DFT results

With r²SCAN+rVV10, we obtain for the (0001) rhombohedral BaSrCuZn surface (R3m) (top layer Sr, then CuZn) a work function of 2.8 eV.

Calculations on tetragonal HfZrPd₂Cu₂In₂ (P4̄m2) with r²SCAN yield an interband ε2 (3 eV) of 11 and an interband ε2 (5 eV) of 14.

With r²SCAN, we obtain for orthorhombic NiAuF (Pmn2₁) a rms displacement at 298 K (Ni, a) of 0.098 Å, a rms displacement at 298 K (Ni, b) of 0.083 Å, a rms displacement at 298 K (Ni, c) of 0.097 Å, a rms displacement at 298 K (Au, a) of 0.087 Å, a rms displacement at 298 K (Au, b) of 0.099 Å and a rms displacement at 298 K (Au, c) of 0.093 Å.

Calculations on the (101̄1) hexagonal Sc₂ZnN surface (P6₃/mmc) with r²SCAN yield a surface energy of 1.3 J/m².

With r²SCAN, we obtain for cubic ScMgRhZn (F4̄3m) a volume of 17 Å³ per atom.

Calculations on SmMgPt (P-62m) with r²SCAN yield a states at Fermi level with spin-orbit coupling of 0.76 per eV per atom.

With r²SCAN, we obtain for cubic CdPuF₆ (Fm3̄m) a calculated least direct gap of 1.13 eV and a calculated band gap with spin-orbit coupling of 0.87 eV.

With r²SCAN, we obtain for tetragonal TaVMo₂ (P4/mmm) an interband ε2 (3 eV) of 22 and an interband ε2 (5 eV) of 17.

Calculations on amorphous Si₀.₄₅Te₀.₅₅ with r²SCAN (remark: a learned potential made the glass) yield a static dielectric constant of 10.998.

Calculations on monoclinic Ag₂Sc₂US₆ (C2/m) with r²SCAN yield an energy above hull of 21 meV/atom, a cohesive energy of 4.88 eV/atom, a density of 4.83 g/cm³ and a formation energy with spin-orbit coupling of -1.517 eV/atom.

Calculations on trigonal ZnPtTeO₆ (P3̄1c) (evaluated at temperature T = 600 K) with r²SCAN yield a median speed (heat carriers along the best direction) of 2.7 km/s and a median lifetime (heat carriers along the best direction) of 6.4 ps.

With r²SCAN+rVV10 with HSE06 band edges, we obtain for Se(Cd) in orthorhombic Cd₄Se₃S (Pmn2₁) (at (0, 0.83, 0.48), Wyckoff 2a) (remark: further charges may be stable) a unpaired electrons (charge +2) of 0.00, a unpaired electrons (charge +1) of 1, a unpaired electrons (charge 0) of 0.00 and a unpaired electrons (charge -2) of 0.00.

With r²SCAN+U, we obtain for triclinic BaCr₂(SeO₃)₄ (P1̄) an electron mass (at 12° from [1−1−1]) of 1.3 m_e, an electron mass (at 14° from [11−1]) of 2.4 m_e and an electron mass (at 24° from [1−11]) of 5.4 m_e.

With MACE-MPA-0 (machine-learned potential), we obtain for B2 MnRh a volume of 14 Å³ per atom. In experiments on it, the volume is 14.20 Å³/atom (diffraction).

Calculations on tetragonal Sr₂PtH₄ (I4/mmm) with GGA-PBEsol (remark: doubtful: the k-mesh, or the interpolation on it, may be too coarse) yield a mean electronic relative permittivity of 9.990.

Calculations on tetragonal GdCuMnGe₂ (I4̄m2) with SevenNet-l3i5 (machine-learned potential) (remark: without LO-TO splitting) yield a highest zone-center phonon frequency of 218 cm⁻¹.

Calculations on orthorhombic MgVO₃ (Cmcm) (uniaxial strain ε = -1% along [001]) with SCAN+rVV10 yield a largest spin moment on one atom of 1.014 μB.

Calculations on trigonal CdHg₂STe₂ (P3m1) (with the lattice vectors of MgHg₂STe₂) with GGA-PBEsol yield a calculated band gap of 0.0 eV.

With r²SCAN, we obtain for tetragonal MoNi₄Pt₅ (P4/mmm) a largest spin moment within a sphere of 0.98 μB.

Calculations on SrIn2O4 (Pnma) (+2.4% uniaxial strain along [001]) with HSE yield a calculated smallest direct gap of 3.475 eV. As measured, unstrained SrIn2O4 (tunnel structure, Pnma) has a band gap of 3.6 eV.

With r²SCAN, we obtain for La2Cu3ZnGa4 (P-4m2) a shear modulus of 45.8 GPa, a Young's modulus of 117 GPa, a Poisson ratio of 0.28, a density of 7.26 g/cm³, a hydrostatic bulk modulus of 90.5 GPa and a universal anisotropy index of 0.66.

With r²SCAN, we obtain for orthorhombic NiRuCu₃ (Imm2) (+1.12% shear, axes [010] and [100]) a density of states within about 0.2 eV of the Fermi level of 0.878 states/eV per atom, an energy relative to the unstrained cell of 0.569 meV/atom and a shear stress of 1.387 GPa.

With r²SCAN, we obtain for La2Zn3InGa4 (P-4m2) a mean interband ε2 from 800 to 2500 nm of 36.

With r²SCAN, we obtain for orthorhombic Co₅Ir (Amm2) a states at the Fermi level per eV per atom of its element (Co 3d) of 0.72 and a states at the Fermi level per eV per atom of its element (Ir 5d) of 0.70.

Calculations on the (10-10) surface of Ta7Nb12N20 (P63/mmc) with r²SCAN yield a work function of 4.7 eV.

Calculations on Sr2CaIrO6 (P21/c) with r²SCAN yield a rms displacement at 298 K (Sr, a) of 0.090 Å, a rms displacement at 298 K (Sr, b) of 0.090 Å, a rms displacement at 298 K (Sr, c) of 0.090 Å, a rms displacement at 298 K (Ca, a) of 0.072 Å, a rms displacement at 298 K (Ca, b) of 0.071 Å and a rms displacement at 298 K (Ca, c) of 0.073 Å.

Calculations on orthorhombic hafnium digermanide (HfGe₂) (Fddd) with r²SCAN yield a colour CIELAB (L*) of 79, a colour CIELAB (a*) of 1, a colour CIELAB (b*) of -1 and a colour CIELAB (C*) of 2.

With r²SCAN0, we obtain for HgMgSe2 (Pmc21) (+3.6% biaxial strain in the (001) plane) a calculated smallest direct gap of 2.268 eV.

With r²SCAN+rVV10, we obtain for a Pt(110)/Nb₃Se₄(101̄0) junction a work of separation of 2.38 J/m², a shortest distance across of 2.42 Å and a contact potential of 1.83 eV.

Calculations on BiSb (R3m) with GGA-PBEsol yield a calculated band gap of 0.0 eV.

Calculations on tetragonal MoRh₂Zn (P4/mmm) with HSE12+SOC yield a lowest optical phonon at the zone centre (negative if imaginary) of 137.3 cm⁻¹.

With HSE, we obtain for the Li(Zn)-N(O) complex in B4 zinc monoxide (remark: Li_Zn probably holds its hole too weakly here) a binding energy (positive if they attract) (Fermi level at mid-gap) of 0.28 eV and a binding energy (positive if they attract) (Fermi level at the conduction band's bottom) of -0.86 eV.